First-principles data

Within r2SCAN+rVV10, L12 NbIr₃ (100) on a rock-salt LiI (100) substrate (remark: this method failed a lab check: work of separation) is found to have an interfacial work of separation of 0.99 J/m2.

A (001) slab of TiCoB₃ (Cmcm, orthorhombic) (terminated by TiCoB₃ over TiCoB₃) was studied in r²SCAN, where its work function equals 4.98 eV.

forsterite (Mg₂SiO₄) (Pnma, orthorhombic) was studied in vdW-DF-cx, where its incompressibility equals 121 GPa. When Mg2SiO4 (Pnma) is measured, the bulk modulus is 128.2 GPa (forsterite).

Within r2SCAN+U, NaCoF₆ (R-3m, rhombohedral) is found to have a DOS effective mass md* of the conduction band of 23 m_e, a 300 K effective density of conduction-band states NC of 2.8e+21 per cm³, a ΔE to next CB (same spin) of 0.00 eV, a hole eff. mass of 4.1 m_e, a m*_DOS,h of 4.2 m_e and a valence band effective density of states Nv at room temperature of 2.2e+20 per cm³.

chalcopyrite AgAlSe₂ was studied in SOGGA11, where its direction-averaged optical dielectric constant equals 6.854 and its orientationally averaged refractive index in the long-wavelength limit equals 2.618. Experiment gives it a refractive index of 2.47 (chalcopyrite).

Al_Mg in antifluorite Mg₂Si (growth conditions giving the lowest defect formation energy) was studied in r2SCAN with HSE06 band edges (remark: further charges may be stable), where its energy of defect formation with the Fermi level at the gap centre equals 0.22 eV.

Within r2SCAN+rVV10 with HSE06 band edges, S vacancy in KBiS2 (R-3m) (remark: further charges may be stable) is found to have an emission FWHM at room temperature for hole capture in charge state 0 of 0.40 eV.

Within r²SCAN, the (110) surface of ScIr2In (Fm-3m) is found to have a work function of 4.36 eV.

The 193Ir Mössbauer spectrum of Mg5IrPt4 (P4/mmm) was studied in r²SCAN, where its δ(Ir) relative to metallic Ir equals -0.42 mm/s.

Within SevenNet-0 (machine-learned potential), Sn4Sb2Te5Se3 (P1) (remark: doubtful: it relaxed to a cell whose proportions differ from the given one's by over 8%) is found to have a G_VRH of 5.69 GPa, a modulus of elasticity (Hill average) of 15.37 GPa, a Γ-point frequency of the computational cell's topmost phonon branch of 150.6 1/cm, a ΔH_mix relative to Sn₂SbSe₄ (Fdd2) and Sn₂SbTe₄ (Fdd2) of 6.766 meV atom⁻¹, a Poisson's ratio from the Hill-averaged bulk and shear moduli of 0.350 and an isotropic aggregate VP of 2.111 km s⁻¹.

TlFe(PO4)2 (C2/m) was studied in r2SCAN+U, where its P 3p PDOS per atom integrated over occupied states equals 1.0, its centroid of the occupied P 3p PDOS (E_VBM = 0) equals -5.17 eV, its O 2p PDOS per atom integrated over occupied states equals 5.0 and its centroid of the occupied O 2p PDOS (E_VBM = 0) equals -3.02 eV.

Y₃TaO₇ (Cmcm, orthorhombic) was studied in r²SCAN, where its volume per atom equals 13.2 Å^3/atom. Experimentally, Y3TaO7 (C2221) has a volume of 13.17 Å³/atom (diffraction).

Cu₂ZnSiSSe₃ (Cm, monoclinic) ((001)-plane biaxial strain: +1.6%) was studied in r2SCAN+D3(BJ), where its volume per atom equals 20.1 Å^3/atom.

Within LAK, RhSi2 (Fm-3m) is found to have a theoretical band gap of 0.00 eV.

CrMn₂Si₆ (C222, orthorhombic) was studied in r²SCAN, where its shortest Mn–Si bond length equals 2.42 Å, its closest Si–Si contact distance equals 2.46 Å and its shortest Cr–Si bond length equals 2.48 Å.

A (131) slab of KCu₂S₃ (Cmcm, orthorhombic) was studied in r²SCAN, where its work function equals 4.68 eV.

NiCuSn₂ (P-3m1, trigonal) was studied in r²SCAN, where its density of states at the Fermi energy equals 0.37 per eV per atom.

SnNbS₂ (P6₃/mmc, hexagonal) was studied in r²SCAN, where its median phonon energy weighted by contribution to the resistivity at 77 K equals 7.8 meV.

chalcopyrite In₀.₅Al₀.₅As (T/K = 600) was studied in r2SCAN+rVV10, where its median heat-carrier MFP equals 170 nm, its median velocity of the phonons responsible for heat conduction equals 2.4 km s⁻¹ and its median phonon lifetime (heat-carrying modes) equals 60 ps.

Sr₃Pd₄Si₄ (Immm, orthorhombic) was studied in r²SCAN, where its interband part of Im ε(ω) at a photon energy of 0.5 eV equals 59, its interband part of Im ε(ω) at a photon energy of 0.75 eV equals 39, its interband part of Im ε(ω) at a photon energy of 1 eV equals 29, its interband part of Im ε(ω) at a photon energy of 1.25 eV equals 27, its interband part of Im ε(ω) at a photon energy of 1.5 eV equals 16 and its interband part of Im ε(ω) at a photon energy of 2 eV equals 8.7.

Within r2SCAN shifted to the HSE06 gap, Y₃ONTe₂ (Pnma, orthorhombic) is found to have an a-axis refractive index at 589 nm of 2.90, an index of refraction for b-polarized light (589 nm) of 3.53 and a c-axis refractive index at 589 nm of 2.85.

LaPdSb (P63/mmc) was studied in r2SCAN+rVV10, where its shortest Pd–Sb bond length equals 2.66 Å, its shortest La–Pd bond length equals 3.30 Å and its shortest La–Sb bond length equals 3.32 Å.

Pb₄(CO₃)Cl₆·H₂O (P2₁/m, monoclinic) was studied in r2SCAN+rVV10, where its CBM effective mass equals 0.57 m_e.

Within r2SCAN+rVV10, orthorhombic V₂B₃ (010) on a bcc W (110) substrate is found to have an interfacial work of separation of 5.15 J/m2, a minimum distance across the interface d_min of 2.47 Å and an interfacial contact potential of -0.988 eV.

Within r2SCAN+rVV10, KZn(CO₃)F (P-6c2, hexagonal) is found to have a volume per atom of 12.7 Å^3/atom. Measurements on it find a volume of 13.02 Å³/atom (293 K, diffraction).

Within r2SCAN+U, Sr₄CuFe₃O₁₂ (Im-3m, cubic) is found to have a spectral reflectance R(λ) at 450 nm of 35 %, a spectral reflectance R(λ) at 550 nm of 23 %, a spectral reflectance R(λ) at 633 nm of 18 % and a spectral reflectance R(λ) at 650 nm of 20 %.

Within r²SCAN, half-Heusler ZrRuTe (T/K = 600) is found to have a phonon frequency at which cumulative κ_lat reaches 50% of the total of 91 1/cm and a phonon frequency at which cumulative κ_lat reaches 90% of the total of 163 1/cm.

CaTe (P6₃/mmc, hexagonal) was studied in r2SCAN+rVV10, where its net spin moment equals 0.00 Bohr magnetons per atom.

F on O's site in ScAlO3 perovskite (Pnma) (site 4c at 0.46 0.25 0.62) was studied in r2SCAN with HSE06 band edges (remark: further charges may be stable), where its (+1/0) CTL above the VBM equals 5.61 eV and its (+1/0) CTL below the CBM equals 0.96 eV.

Within GGA-PBEsol, Cu₂GeS₃ (Imm2, orthorhombic) is found to have an enthalpy of formation of -0.37 eV per atom. As measured, Cu2GeS3 (Cc) has a formation enthalpy of -226 kJ/mol (298 K, EMF).

NaAcTiO₄ (P4/nmm, tetragonal) was studied in r²SCAN, where its average Bader charge of Na equals 0.89 e, its average Bader charge of Ac equals 2.24 e, its average Bader charge of Ti equals 2.25 e and its average Bader charge of O equals -1.35 e.

Ti6AlGa2N3 (C2/c) was studied in GGA-PBEsol, where its incompressibility equals 165 GPa.